First-principles data

[DFT (r2SCAN)] NdAlSi (I41md) (remark: 4f moments left out): net magnetization = 0.00 μB per atom [observed: saturation moment per atom 0.9667 μB (noncentrosymmetric tetragonal I4_1md, single crystal, in a saturating field, 2 K, magnetometry)]
[r2SCAN+rVV10] monoclinic CsAgS₃ (C2/c): net magnetization = 0.00 μB per atom
[r2SCAN+U] cubic Mn₃VO₄ (Pm-3m): net magnetization = 0.00 μB per atom
[DFT-PBE] trigonal Zn₃In₂S₆ (P3m1): net magnetization = 0.00 μB per atom